r²SCAN gives TaSbO4 in #9 a formation energy of -2.4 eV/atom. r²SCAN+SOC gives Cu4SrSb2 in #166 a formation energy of -0.3 eV/atom. GGA-PBEsol gives PbSiP2 in I-42d a formation energy of 0.0 eV/atom. HSE06+D3 gives In2SiPo in #122 a formation energy of 0.0 eV/atom. r²SCAN+U+rVV10 predicts that Cu3ZnO6H6Cl2 in #164 has a formation energy of -1.1 eV/atom. r²SCAN+rVV10 predicts that ScAg2Cs3Cl8 in #164 has a formation energy of -1.9 eV/atom. r²SCAN gives MnLaB4 in #55 a formation energy of -0.4 eV/atom. r²SCAN+U gives NpGaPbCl6 in #163 a formation energy of -1.6 eV/atom. PET-MAD-S 1.6 (machine-learned potential) predicts that AgBaF6 in #166 has a formation energy of -2.3 eV/atom. r²SCAN+rVV10 predicts that YCeNa2Se4 in #10 has a formation energy of -2.0 eV/atom. r²SCAN predicts that Ag2SnSe2 in R-3m has a formation energy of -0.2 eV/atom. PET-OMat-S (machine-learned potential) predicts that La2NiGa3 in Pmm2 has a formation energy of -0.6 eV/atom. r²SCAN+rVV10 gives Cd28O5S23 in #115 a formation energy of -0.8 eV/atom. r²SCAN gives SnAu3Mg4 in #166 a formation energy of -0.5 eV/atom. MACE-MPA-0 (machine-learned potential) predicts that BiAgO2 in #12 has a formation energy of -0.9 eV/atom. r²SCAN+rVV10 gives lanthanum ditelluride in #28 a formation energy of -1.6 eV/atom. r²SCAN+U gives PuMn2Sr3O9 in #164 a formation energy of -2.8 eV/atom. r²SCAN gives TiCr2In in Pmma a formation energy of 0.0 eV/atom. MACE-MPA-0 (machine-learned potential) predicts that a 2D sheet of SnMgO2 in #25 (1 layer) (remark: doubtful: it includes the strain energy of another functional's geometry) has a formation energy of -1.9 eV/atom. r²SCAN gives Al3Ti2Hf2 in #191 a formation energy of -0.5 eV/atom. r²SCAN predicts that Ba3Na3P2Sb in #189 has a formation energy of -1.0 eV/atom. DFT-LDA predicts that nickel dioxide in #225 has a formation energy of -0.6 eV/atom. r²SCAN+rVV10 predicts that monoclinic niobium ditelluride has a formation energy of -0.5 eV/atom. r²SCAN gives InRh5Sc2B2 in #127 a formation energy of -0.9 eV/atom. r²SCAN gives GaNi4Zr in #216 a formation energy of -0.4 eV/atom. In experiments on CaI2 (P-3m1), the formation enthalpy is -127.8 kcal/mol. vdW-DF2 gives calcium iodide in #164 a formation energy of -1.7 eV/atom. r²SCAN gives neodymium dioxymonocyanamide in #164 a formation energy of -2.3 eV/atom. r²SCAN predicts that ZnIr3Sr2Sb4 in #115 has a formation energy of -0.6 eV/atom. r²SCAN predicts that Ga11Ti5 in #99 has a formation energy of -0.4 eV/atom. HSE gives RuLaAs2 in #166 (remark: doubtful: it includes the strain energy of another functional's geometry) a formation energy of -1.0 eV/atom. r²SCAN predicts that Ni4GeP in #62 has a formation energy of -0.4 eV/atom. Measurements on Na2Ti3O7 (P21/m) find a formation enthalpy of -3482 kJ/mol, or -3.007 eV/atom (298 K, Kubaschewski's thermochemical tables). B3LYP predicts that sodium trititanate in #11 has a formation energy of -3.1 eV/atom.